Simulation summary

| Compound | Space group | Case | Functional | Remark | Result | measured |
|---|---|---|---|---|---|---|
| Na3Cd2AsO6 | C2/m | Li on Cd's site, in the growth that favours it most | r2SCAN with HSE06 band edges | further charges may be stable | formation energy at the VBM for charge state +1 1.43 eV; formation energy at the VBM for charge state -1 2.04 eV | - |
| FeC4O4 | Ibam | - | DFT-r2SCAN | doubtful: it includes the strain energy of another functional's geometry | formation enthalpy -0.66 eV/atom | Fe3(CO)12 (P21/c): formation enthalpy -1849 kJ/mol (298 K, high-temperature microcalorimetry) |
| Y4TaN5 | I4 | - | DFT-r2SCAN | - | crystallographic density D_x 7.36 g/cm^3; formation energy with respect to competing phases 63 meV/atom; E_coh 6.61 eV/atom; density of states at the Fermi level 0.22 per eV per atom | - |
| MnAs2S4 | C2/m | - | r2SCAN+rVV10 | - | energy above hull (E_hull) 30 meV/atom; E_coh 3.54 eV/atom; crystallographic density D_x 3.72 g/cm^3 | - |
| SrIn | Fdd2 | holes | r2SCAN+SOC | The undoped crystal's own electrons and holes change the coefficient by 10 μV/K or more up to 10²⁰ per cm³ at 300 K, up to 10²¹ at 600 K and up to 10²¹ at 900 K, and the second set's often at heavier doping and lower temperature too. Those values, of which some even have their sign reversed, hang on the overlap, and on giving electrons and holes the same relaxation time. r2SCAN can close a real gap. HSE06 gives these bands no gap | Seebeck coefficient (1e+18 cm⁻³ doping, 900 K) -70 uV/K; Seebeck coefficient (1e+19 cm⁻³ doping, 900 K) -70 uV/K; Seebeck coefficient (1e+20 cm⁻³ doping, 900 K) -61 uV/K; Seebeck coefficient (1e+21 cm⁻³ doping, 900 K) 35 uV/K | - |
| MgZrPdCu | F-43m | - | DFT-r2SCAN | - | perceptual lightness L* 72; redness (a*) 1; color parameter b* 3; metric chroma C*_ab 3 | - |
| Ca4InSi3 | Pmm2 | - | DFT-r2SCAN | - | interband contribution to ε_2 at 3 eV 14; interband contribution to ε_2 at 5 eV 6.7 | - |
| Sr2YGaS5 | Cmc21 | absolute temperature 300 K | DFT-r2SCAN | - | median v_g of heat-carrying phonons along the direction of lowest κ 2.0 km s⁻¹; median τ_ph (heat carriers, lowest-κ direction) 17 ps | - |
| Rb2UBr4Cl2 | C2/m | - | r2SCAN+U | - | V_zz at the Rb nucleus -1.28 ×10²¹ V/m²; EFG asymmetry (Rb) 0.11; Rb NQCC (absolute value) 4.14 MHz; highest-frequency Rb NQR line 2.07 MHz; V_zz at the Br nucleus 7.91 ×10²¹ V/m²; EFG asymmetry (Br) 0.37 | - |
| ZrRu2IrB | P4/mmm | - | DFT-r2SCAN | - | number of electrons in occupied 2p states per B atom 2.5; DOS-weighted average of E − E_F over occupied B 2p states -5.06 eV | - |
| AgV2O6H | C2/c | - | DFT-r2SCAN | - | hole eff. mass (5° from [10−1]) 4.0 m_e; b-axis hole effective mass 5.5 m_e; valence-band hole effective mass at an angle of 29° to the reciprocal axis c* 5.6 m_e | - |
| rhombohedral KErS2(10-14) with a tetragonal Pd4S(100) overlayer | - | - | r2SCAN+rVV10 | this method failed a lab check: work of separation | ideal work of separation 1.36 J m-2 | - |
| La4Zr3O12 | P-1 | - | DFT-r2SCAN | - | vibrational free energy at 50 K 57 meV/atom; vibrational free energy at 100 K 55 meV/atom; vibrational free energy at 200 K 45 meV/atom; vibrational free energy at 298 K 27 meV/atom; vibrational free energy at 600 K -68 meV/atom; vibrational free energy at 1000 K -250 meV/atom | - |
| In3Ga2P2Sb3 | R3m | +1% strain along the [0001] axis, no transverse cell relaxation | DFT-r2SCAN | - | lowest optical phonon frequency at Γ (imaginary shown as negative) 29.40 cm^-1 | - |
| zinc-blende BeTe(110) with a fcc Ag(110) overlayer | - | - | r2SCAN+rVV10 | this method failed a lab check: work of separation | ideal work of separation 0.77 J m-2 | - |
| Rb2PbTh2Te6 | C2/m | - | r2SCAN+rVV10 | - | energy above hull (E_hull) 5 meV/atom; E_coh 4.23 eV/atom; crystallographic density D_x 5.73 g/cm^3; formation energy with SOC -1.252 eV/atom | - |
| Hf2Al3 | Fdd2 | - | DFT-r2SCAN | - | elastic tensor component C44 80.3 GPa; elastic tensor component C55 87.0 GPa; elastic tensor component C66 46.3 GPa | - |
| K2SrPbSi2O7 | P3 | - | vdW-DF3-opt1 | - | V/N 16.4 Å³/atom | - |
| Li4Ti3V3Sb2O16 | P1 | - | r2SCAN+U | - | energy above hull (E_hull) 65 meV/atom; crystallographic density D_x 4.26 g/cm^3; formation energy with SOC -2.514 eV/atom | - |
| BaFeNpO5 | C2/c | - | r2SCAN+U | - | energy above hull (E_hull) 92 meV/atom; crystallographic density D_x 6.58 g/cm^3; formation energy with SOC -2.877 eV/atom | - |
| 1T-zirconium diselenide | P-3m1 | - | r2SCAN+SOC | The undoped crystal's own electrons and holes change the coefficient by 10 μV/K or more up to 10¹⁹ per cm³ at 600 K and up to 10¹⁹ at 900 K, and the second set's often at heavier doping and lower temperature too. Those values hang on the gap, and on giving electrons and holes the same relaxation time. r2SCAN usually makes a gap too narrow. HSE06 gives these bands a gap of 0.80 eV | intrinsic thermopower at room temperature with a scattering rate proportional to the density of states 470 uV/K; intrinsic thermopower at 600 K with a scattering rate proportional to the density of states 245 uV/K; intrinsic thermopower at 900 K with a scattering rate proportional to the density of states 177 uV/K | - |
| Ba7Al(BO3)6 | R-3 | (10-11)-oriented surface, terminated by O over O (out of BaO2) and B | DFT-r2SCAN | - | work function φ 6.19 eV | - |
| Ta4Ru2NiAl9 | P4mm | (001)-plane biaxial strain: -4.5% | DFT (LDA) | - | D(E) averaged from about 0.4 eV below to about 0.4 eV above E_F 0.600 states/eV per atom | - |
| MnPd6In | Cmmm | - | DFT-r2SCAN | - | D(E) averaged from about 0.4 eV below to about 0.4 eV above E_F 0.672 states/eV per atom; spin polarization ratio near the Fermi energy -4.93 %; max. atomic spin moment m_s 4.177 μB | - |